Within r2SCAN+rVV10, In2USnTe4 (P2/m) is found to have an EFG tensor eigenvalue V_zz for Sn of 3.84 ×10²¹ V/m² and a tin electric field gradient (EFG) asymmetry parameter of 0.05.

Ni2Si (Pmmn, orthorhombic) was studied in r2SCAN meta-GGA, where its second-order elastic constant C44 equals 72.7 GPa, its second-order elastic constant C55 equals 81.2 GPa and its second-order elastic constant C66 equals 110 GPa.

Within r2SCAN meta-GGA, LuIrH3 (Cmcm, orthorhombic) is found to have a mean Bader charge on lutetium atoms of 1.90 e, a mean Bader charge on iridium atoms of -0.78 e and a mean Bader charge on hydrogen atoms of -0.37 e.

Cu3InSe4 (I-42m, tetragonal) was studied in r2SCAN meta-GGA, where its absorption cross section per unit volume of a small sphere in water from 400 to 700 nm equals 8.9 μm²/μm³ and its absorption cross section per unit volume of a small sphere in water from 700 to 1350 nm equals 32 μm²/μm³.

Ba3CaTe2O9 (P-3m1, trigonal) was studied in r2SCAN meta-GGA, where its mean Bader charge on barium atoms equals 1.61 e, its mean Bader charge on calcium atoms equals 1.58 e, its mean Bader charge on tellurium atoms equals 2.78 e and its mean Bader charge on oxygen atoms equals -1.33 e.

C11H6ClMnO4S (P-1) was studied in r2SCAN+rVV10, where its second-order elastic constant C11 equals 13.9 GPa, its second-order elastic constant C12 equals 7.0 GPa, its second-order elastic constant C13 equals 8.1 GPa, its second-order elastic constant C22 equals 14.7 GPa, its second-order elastic constant C23 equals 12.7 GPa and its second-order elastic constant C33 equals 29.9 GPa.

Mo2S3Se (R3m) was studied in r2SCAN-L, where its calculated widest gap in the density of states around E_F equals 0.213 eV and its calculated electronic gap between occupied and empty levels equals 0.213 eV. When Mo2S3Se (alloy, P63/mmc) is measured, the optical gap is 1.79 eV (1 layer, photoluminescence).

Within r2SCAN meta-GGA, AgPd3F9 (C2/c) is found to have a ΔE_f of -1.34 eV/atom.

Within HSE06 + spin-orbit coupling, electrons in ZnMoTeO6 (P21212) is found to have a 900 K Seebeck coefficient when doped to 1e+18 carriers per cubic centimeter of -777 uV/K, a 900 K Seebeck coefficient when doped to 1e+19 carriers per cubic centimeter of -578 uV/K, a 900 K Seebeck coefficient when doped to 1e+20 carriers per cubic centimeter of -381 uV/K and a 900 K Seebeck coefficient when doped to 1e+21 carriers per cubic centimeter of -188 uV/K.

Within r2SCAN meta-GGA, CaYIrGe2 (C2/m, monoclinic) is found to have a second-order elastic constant C11 of 147 GPa, a second-order elastic constant C12 of 53.9 GPa, a second-order elastic constant C13 of 50.0 GPa, a second-order elastic constant C22 of 168 GPa, a second-order elastic constant C23 of 66.0 GPa and a second-order elastic constant C33 of 147 GPa.

LaNpSn6 (P4/mmm, tetragonal) was studied in r2SCAN meta-GGA, where its mean Bader basin volume V_Bader of La equals 22.8 Å³, its mean Bader basin volume V_Bader of Np equals 23.2 Å³ and its mean Bader basin volume V_Bader of Sn equals 28.0 Å³.

Within r2SCAN meta-GGA, Ba7Al13 (P-3m1, trigonal) is found to have a G-modulus of 30.1 GPa, an E of 72.0 GPa, a transverse contraction ratio of 0.20, a density ρ of 3.99 g/cm³, a bulk modulus of 39.5 GPa and a universal anisotropy factor A_U of 0.07. Experimentally, it has a density of 3.87 g/cm³ (single crystal, measured density).

MgGa2HfO6 (R3) (+1.2% uniaxial strain along [11-20]) was studied in HSE06+BSE, where its BSE refractive index at 589 nm equals 2.071.

C9H13N3O5 (P21) was studied in r2SCAN+rVV10, where its m_h* (∥ a) equals 8.9 m0 and its hole effective mass along the b axis equals 18 m0.

Within r2SCAN meta-GGA, CsNa2Be6(BO3)5 (C2) is found to have a second-order elastic constant C11 of 196 GPa, a second-order elastic constant C12 of 44.9 GPa, a second-order elastic constant C13 of 73.5 GPa, a second-order elastic constant C22 of 215 GPa, a second-order elastic constant C23 of 63.2 GPa and a second-order elastic constant C33 of 219 GPa.

Within r2SCAN meta-GGA, Ca3PdSi3 (C2/m, monoclinic) is found to have an EFG tensor eigenvalue V_zz for Pd of 6.74 ×10²¹ V/m², a palladium electric field gradient (EFG) asymmetry parameter of 0.37, a modulus of the palladium nuclear quadrupole coupling e²Qq/h of 108 MHz and a highest-frequency Pd NQR line of 31.5 MHz.

A (11-20) slab of TiSe (P-6m2, hexagonal) (10.1 Å thick layer) was studied in HISS (remark: doubtful: it includes the strain energy of another functional's geometry), where its surface energy per unit area equals 1.13 J m⁻².

MgMnRhCu (I-4m2, tetragonal) was studied in r2SCAN meta-GGA, where its mean atomic volume equals 14.1 Å^3/atom.

FeB2 (Pnma, orthorhombic) was studied in r2SCAN meta-GGA, where its ΔE_f equals -0.14 eV/atom.

ZrTiV10 (C2/m, monoclinic) was studied in r2SCAN meta-GGA, where its mean atomic volume equals 14.4 Å^3/atom.

La2ZnTiO6 (R-3, rhombohedral) was studied in r2SCAN meta-GGA, where its basal-plane hole effective mass equals 1.4 m0 and its effective hole mass along the crystallographic c axis equals 1.2 m0.

Within r2SCAN+rVV10, Y6PdSb2 (P-62m) is found to have a second-order elastic constant C11 of 115 GPa, a second-order elastic constant C12 of 45.3 GPa, a second-order elastic constant C13 of 46.1 GPa, a second-order elastic constant C33 of 98.8 GPa and a second-order elastic constant C44 of 46.9 GPa.

ScNbCo2Sb2 (Pmn21, orthorhombic) was studied in HSE06 hybrid DFT, where its calculated smallest direct band-gap energy E_g,dir equals 1.27 eV, its calculated band gap with SOC equals 1.19 eV and its calculated lowest direct bandgap including spin-orbit interaction equals 1.27 eV.

Pu2O3 (P-3m1) (+2.4% uniaxial strain along [11-20]) was studied in r2SCAN meta-GGA (remark: doubtful), where its density of electronic states g(E) within roughly 0.2 eV on either side of the Fermi level equals 0.825 states/eV per atom and its near-E_F spin polarization equals 100 %.

A neutral Fe vacancy defect in CuAl2-type Fe2B (iron-rich environment) was studied in r2SCAN meta-GGA, where its formation enthalpy equals 2.13 eV.

Within TASK, ZrTiO4 (P-421m, tetragonal) (-1% [001] uniaxial strain) is found to have a harmonic mean of the directional hole effective masses of 3.017 m0.

Within r2SCAN+rVV10, SnO (Pbcm, orthorhombic) is found to have a mean Bader charge on tin atoms of 1.34 e and a mean Bader charge on oxygen atoms of -1.34 e.

Within r2SCAN meta-GGA, Sc4Rh2PtSn (R-3m, rhombohedral) is found to have a (ρλ)_max (worst transport axis) of 21.2 ×10⁻¹⁶ Ω m².

Holes in IrAsP (P21/c) was studied in r2SCAN + spin-orbit coupling (remark: The undoped crystal's own electrons and holes change the coefficient by 10 μV/K or more up to 10¹⁸ per cm³ at 900 K, and the second set's often at heavier doping and lower temperature too. Those values hang on the gap, and on giving electrons and holes the same relaxation time. r2SCAN usually makes a gap too narrow. HSE06 gives these bands a gap of 1.30 eV), where its maximum S²σ/τ at 300 K for abs(S) ≥ 100 μV/K equals 8.3 ×10¹⁰ W/(m K² s).

Within rVV10, a sheet of Hf3ZrS2Se6 (Pm) (2 layers) is found to have a cleavage energy of 0.40 J m⁻².

Within DFT (PBEsol), Li4CuNCl2 (Immm, orthorhombic) is found to have a mean atomic volume of 15.3 Å^3/atom.

Ca2FeNbO6 (C2/c, monoclinic) was studied in r2SCAN meta-GGA, where its maximum altermagnetic spin splitting equals 0.52 eV, its average AM spin splitting equals 0.128 eV and its altermagnetic (AM) stabilisation energy ΔE = min(E_non-AM) − min(E_AM) equals 24.0 meV per magnetic atom.